crystal & space group & system & theory & remark & result & lab value \\
\hline
thorium arsenide Th$_{3}$As$_{4}$ & I$\bar{4}$3d & temperature: 300, mass of: As, mass: 12.0 & Boltzmann equation in r2SCAN, with As's mass set to 12 & - & coherence fraction κ$_{C}$/(κ$_{P}$ + κ$_{C}$) at room temperature from r2SCAN BTE calculations with one element's mass modified 4.76 %; four-phonon scattering fraction for heat-carrying modes at room temperature from the Boltzmann transport equation with r2SCAN and an altered atomic mass for one element 2.6 %; phonon mean free path at 50% cumulative lattice thermal conductivity at room temperature (BTE, r2SCAN, one element's mass changed) 46.1 nm; BTE-calculated LTC along the a axis at room temperature using r2SCAN with one element assigned a different mass 4.27 W m⁻¹ K⁻¹; κ$_{L}$ along b at room temperature (r2SCAN, phonon BTE, modified mass for one element) 4.27 W m⁻¹ K⁻¹; lattice thermal conductivity along the c axis at room temperature (BTE, r2SCAN, one element's mass modified) 4.27 W m⁻¹ K⁻¹ & - \\
Hf2MnCo5B2 & P4/mbm & - & DFT-r2SCAN & - & DOS at E$_{F}$ 0.27 per eV per atom & - \\
Sr2Bi2Se5 & P-3m1 & - & DFT-HSE06 & - & theoretical monolayer energy gap 1.84 eV & - \\
V(CO3)2 & P21/c & - & r2SCAN+U shifted to the HSE06 gap & - & refractive index along the b axis at 589 nm 1.89; refractive index at 3° from [001] at a wavelength of 589 nm 2.11; n (λ = 589 nm, E nearly ⊥ bc) 2.28 & - \\
intermetallic Pt$_{4}$Cu$_{7}$ & P1 & - & DFT-r2SCAN & - & formation energy -0.13 eV/atom & - \\
TcHBrCl$_{6}$ & P1 & - & r2SCAN+rVV10 & - & nearest-neighbour H–Cl distance 1.40 Å; nearest-neighbour Tc–Cl distance 2.26 Å; nearest-neighbour Br–Cl distance 2.39 Å & - \\
RaAmP$_{2}$O$_{8}$ & C2/c & - & DFT-r2SCAN & - & Am spin moment magnitude (with SOC) 4.58 Bohr magnetons; total spin magnetic moment with spin-orbit coupling 4.83 μB per formula unit & - \\
C$_{3}$H$_{3}$Br$_{2}$Cu$_{2}$N$_{3}$ & P6$_{3}$mc & - & r2SCAN+rVV10 & - & electron band mass 24.00 mₑ & - \\
SiC & P42/mnm & - & SevenNet-l3i5 (machine-learned potential) & - & mean atomic volume 11.0 Å3/atom & SiC (24-layer polytype, R3m): volume = 10.37 Å³/atom (diffraction) \\
yttrium scandium selenide YScSe$_{3}$ & C2/m & substitutional zirconium on the scandium site, site at 0 0 0, multiplicity 2, Wyckoff letter a & DFT-HSE06 & - & (+1/0) defect level above the top of the valence band 1.41 eV; (+1/0) defect level below the bottom of the conduction band 0.03 eV & - \\
AlSO2Cl3 & P-1 & - & r2SCAN+rVV10 & - & average atomic basin volume of aluminum from Bader analysis 4.1 Å3; average atomic basin volume of sulfur from Bader analysis 13.5 Å3; average atomic basin volume of chlorine from Bader analysis 34.2 Å3; average atomic basin volume of oxygen from Bader analysis 16.2 Å3 & - \\
ZnAlPS & R3m & holes & HSE06 with spin–orbit coupling & - & Seebeck coefficient at 900 K and a carrier concentration of 1e+18 cm⁻³ 692 μV/K; Seebeck coefficient at 900 K and a carrier concentration of 1e+19 cm⁻³ 494 μV/K; Seebeck coefficient at 900 K and a carrier concentration of 1e+20 cm⁻³ 299 μV/K; Seebeck coefficient at 900 K and a carrier concentration of 1e+21 cm⁻³ 129 μV/K & - \\
MgB9N & R-3m & neutral B vacancy, site 18h at 0.11 0.89 0.54, B-rich & DFT-r2SCAN & - & defect formation energy without geometry optimisation 4.80 eV; change in net magnetisation 1 Bohr magnetons & - \\
NiAl(110) in contact with CaF$_{2}$(111) (fluorite structure) & - & - & r2SCAN+rVV10 with HSE06 band edges & - & n-type SBH 3.26 eV & - \\
Na$_{2}$C$_{6}$O$_{4}$Br$_{2}$·4H$_{2}$O & P$\bar{1}$ & n-type carriers & r2SCAN with spin–orbit coupling & The undoped crystal's own electrons and holes change the coefficient by 10 μV/K or more up to 10¹⁸ per cm³ at 900 K, and the second set's often at heavier doping and lower temperature too. Those values hang on the gap, and on giving electrons and holes the same relaxation time. r2SCAN usually makes a gap too narrow. HSE06 gives these bands a gap of 2.34 eV; The electrons are so heavy that they may hop rather than move in bands, which the calculation assumes & Seebeck coefficient at room temperature and a carrier concentration of 1e+18 cm⁻³ -701 μV/K; Seebeck coefficient at room temperature and a carrier concentration of 1e+19 cm⁻³ -502 μV/K; Seebeck coefficient at room temperature and a carrier concentration of 1e+20 cm⁻³ -303 μV/K; Seebeck coefficient at room temperature and a carrier concentration of 1e+21 cm⁻³ -97 μV/K & - \\
iridium gallium germanide IrGaGe$_{2}$ & Cmcm & - & DFT-r2SCAN & - & real part of the dielectric function at 633 nm 14; ε″(633 nm) 23 & - \\
sodium strontium arsenide NaSrAs & F$\bar{4}$3m & (1 1 0)-oriented surface, 10.1-Å-thick slab & revTPSS & - & surface ionization potential 3.53 eV & - \\
magnesium cadmium zinc oxide Mg$_{5}$CdZn$_{2}$O$_{8}$ & P4/mmm & - & evGW@r2SCAN & - & theoretical direct gap E$_{g}$,dir 5.395 eV & - \\
cobalt bismuth telluride CoBiTe & Pmn2$_{1}$ & - & HSEsol & - & theoretical E$_{g}$ 0.00 eV & - \\
strontium yttrium rhodium oxide SrY$_{2}$RhO$_{6}$ & P2$_{1}$/c & - & DFT-r2SCAN & - & energy above the convex hull 139 meV per atom; cohesive energy E$_{c}$ 5.98 eV/atom; crystallographic density D$_{x}$ 5.65 g/cm^3 & - \\
InV4Se8 & R-3m & - & DFT-r2SCAN & - & nearest-neighbour V–Se distance 2.54 Å; nearest-neighbour In–Se distance 2.77 Å & - \\
2H-tin disulfide & - & - & r2SCAN+rVV10 & - & Sn c-axis RMS displacement at 298 K 0.132 Å; u$_{rms}$ of Sn perpendicular to c at 298 K 0.080 Å; S c-axis RMS displacement at 298 K 0.112 Å; u$_{rms}$ of S perpendicular to c at 298 K 0.094 Å & - \\
calcium nickel arsenide CaNi$_{2}$As$_{2}$ & P4/nmm & - & DFT-PBEsol & - & reflectivity at 589 nm 45.27 %; real part of the complex refractive index at 589 nm 1.862; real part of the complex refractive index at 193 nm 2.289; 193 nm extinction coefficient 2.125 & - \\
niobium nitride Nb$_{3}$N & Pnma & - & BEEF-vdW & - & N(E) within ~0.4 eV of E$_{F}$ 0.541 states/eV per atom & - \\